r2SCAN predicts that V3S4 (C2/m) has a mean linear thermal expansion (1000 K) of 12.1 ppm/K and a mean linear thermal expansion (1300 K) of 12.2 ppm/K.
r2SCAN predicts that Li4FeN2 (P-1) (at 300 K) has a cubic forces at classical thermal displacements percent of harmonic of 22, a four phonon percent of heat carrying phonons scattering of 9 and a tunnelling percent of conductivity of 12.
r²SCAN, against HSE06's band edges gives a H interstitial defect (H(i)) in chalcopyrite CuInSe2 (I-42d) a formation energy of interstitial H⁺ at the valence-band top of 1.09 eV.
r2SCAN gives LaAu4Ge2 (Cmmm) a plasma frequency of 5.37 eV, a rms Fermi velocity of 8.78 ×10⁵ m/s, a resistivity times mean free path of 15.5 ×10⁻¹⁶ Ω m², a lowest plasma frequency of 5.12 eV, a highest plasma frequency of 5.64 eV and a resistivity times mean free path along best axis of 14.0 ×10⁻¹⁶ Ω m².
r2SCAN predicts that the (221) surface of Mn3TaN4 (P-43m) has a surface energy of 1.73 J/m².
TASK gives rhombohedral Ba3Ca3Bi2SbH3 (R32) (at 2 GPa) a calculated band gap of 1.65 eV.
r²SCAN with HSE06 band edges gives a C-on-P substitution (C(P)) in zuktamrurite (FeP2) (remark: further charges may be stable) a zero phonon line (hole capture at charge -1) of 0.96 eV, a relaxation energy (hole capture at charge -1) of 0.19 eV, a mean phonon energy (hole capture at charge -1) of 50 meV, a lower bound on the Huang Rhys factor (hole capture at charge -1) of 3.7, a classical barrier to nonradiative capture (hole capture at charge -1) of 0.80 eV and an emission peak if radiative (hole capture at charge -1) of 0.77 eV.
r²SCAN+rVV10 predicts that triclinic GaP3N6 (P1) has a density of 3.81 g/cm³, an energy above competing phases of -49 meV/atom and a cohesive energy of 4.81 eV/atom.
r²SCAN+rVV10 predicts that monoclinic RbBaInP2 (C2/m) has a volume of 32.6 Å³ per atom.
r²SCAN+rVV10 predicts that a monoclinic Sn5S6(010) slab (C2/m) (thickness t = 11.2 Å) has a surface ionization energy of 5.06 eV.
r²SCAN+rVV10 gives monoclinic C14H10N2 (P2_1/c) a formation energy of 0.01 eV per atom.
r2SCAN gives RbIr2F11 (Ibam) an electrons per atom (filled shells, Rb 4p) of 6.0, a band centre from the valence band top (filled shells, Rb 4p) of -8.44 eV, an electrons per atom (filled shells, Ir 5d) of 6.0, a band centre from the valence band top (filled shells, Ir 5d) of -4.70 eV, an electrons per atom (filled shells, F 2p) of 5.5 and a band centre from the valence band top (filled shells, F 2p) of -4.24 eV.
r²SCAN with HSE06 band edges gives P on S's site in Na6MgS4 (P63mc) (site 2b at 1/3 2/3 0.06) a transition level above valence band (+3/+2) of 0.70 eV, a transition level below conduction band (+3/+2) of 2.85 eV, a transition level above valence band (+2/+1) of 0.73 eV, a transition level below conduction band (+2/+1) of 2.83 eV, a transition level above valence band (+1/0) of 1.03 eV and a transition level below conduction band (+1/0) of 2.53 eV.
r2SCAN predicts that LaNi9Si4 (I4/mcm) has a resistivity times mean free path along worst axis of 18.8 ×10⁻¹⁶ Ω m².
r2SCAN predicts that orthorhombic Ta8B11 (Imm2) has a states at the Fermi level per eV per atom of its element (Ta 5d) of 0.43 and a states at the Fermi level per eV per atom of its element (B 2p) of 0.066.
G0W0 with the Bethe-Salpeter equation (from r²SCAN) gives cubic Ca3CdTe4 (P-43m) a calculated optical gap by G0W0 and the Bethe-Salpeter equation of 3.29 eV, an energy of the lowest direct exciton by G0W0 and the Bethe-Salpeter equation of 3.29 eV and a calculated binding energy of the exciton that the optical gap counts of 0.23 eV.
r²SCAN with HSE06 band edges gives HfSi deposited on Ge (110) an electron barrier of 0.58 eV and a hole barrier of 0.07 eV.
PBEsol predicts that ZnSbO2I (P21/m) has a formation energy of -1.18 eV per atom.
r2SCAN gives LaNiAsO6 (P6322) a mean linear thermal expansion at 300 K in the full quasi-harmonic approximation by r2SCAN of 4.4 10⁻⁶/K, a lowest thermal expansion in any direction at 300 K by r2SCAN of 1.4 10⁻⁶/K and a highest thermal expansion in any direction at 300 K by r2SCAN of 5.7 10⁻⁶/K.
r2SCAN gives trigonal NaLiCdO2 (P3m1) a lowest optical phonon at the zone centre (negative if imaginary) of 119.9 cm⁻¹, a mean electronic relative permittivity of 3.871 and a long-wavelength refractive index (mean over directions) of 1.968.
r²SCAN+rVV10 shifted to the HSE06 gap gives triclinic C24H30O18P6Tb2 (P-1) a refractive index at long wavelengths of 1.70, an electronic permittivity of 2.88, a refractive index at 589 nm of 1.73, a birefringence at long wavelengths of 0.179, a birefringence at 589 nm of 0.202 and a Abbe number of 32.
r2SCAN gives tetragonal Ba3Lu2O7 (I4/mmm) (+2% (110) biaxial strain) a lowest optical phonon at the zone centre (negative if imaginary) of 44.96 cm⁻¹.
r2SCAN predicts that a monoclinic ZrNi3Si2(11-3) slab (C2/m) (slab: large) has an adsorption energy of Cl by r2SCAN of -2.00 eV, an adsorption energy of OH by r2SCAN of -1.22 eV and an adsorption energy of Cl less that of OH by r2SCAN of -0.781 eV.
In experiments on As4S5 (P21/m) at ambient pressure, the volume is 25.17 Å³/atom (diffraction). PET-MAD-S 1.6+D3(BJ) (machine-learned potential) predicts that uzonite (As4S5) (at 4 GPa) has a volume of 21.4 Å³ per atom.
r2SCAN predicts that orthorhombic Na3AlP2 (Ibam) has a rms displacement along one axis at 0 K (Na) of 0.078 Å, a rms displacement along one axis at 0 K (Al) of 0.053 Å and a rms displacement along one axis at 0 K (P) of 0.055 Å.
r2SCAN predicts that a tetragonal Nb5Te4(110) slab (I4/m) (thickness t = 21.8 Å) has a work function of 3.87 eV.
r2SCAN predicts that orthorhombic Mg4PdGa3 (Pmm2) has an elastic constant (C44) of 55.7 GPa, an elastic constant (C55) of 16.7 GPa and an elastic constant (C66) of 35.2 GPa.
r²SCAN+rVV10 predicts that FrCoAmSe3 (Cmcm) has a states at Fermi level with spin-orbit coupling of 0.52 per eV per atom.
r2SCAN predicts that SrC2O4·H2O (P-1) has an electron density of states mass of 4.9 m_e, an effective density of conduction states at 300 K of 2.7e+20 per cm³, a distance to the next conduction band of 0.26 eV, a hole mass of 6.2 m_e, a hole density of states mass of 8.2 m_e and an effective density of valence states at 300 K of 5.9e+20 per cm³.
PET-MAD-S 1.6+D3(BJ) (machine-learned potential) gives MgCd2HgSe4 (P3m1) an elastic constant C44 of 13.71 GPa, a Poisson's ratio (Hill average) of 0.358, a longitudinal speed of sound in a polycrystal of 3.538 km/s, a transverse speed of sound in a polycrystal of 1.666 km/s and an elastic Debye temperature of 183.9 K.
r2SCAN gives tetragonal Mn(BH4)2 (I4_1/acd) a mean electron effective mass of 8.10 electron masses.
r²SCAN with HSE06 band edges gives F on O's site in ilmenite-type ZnTiO3 (R-3) (in the growth that favours it most) (remark: further charges may be stable) a formation energy with Fermi level in mid gap of -0.71 eV.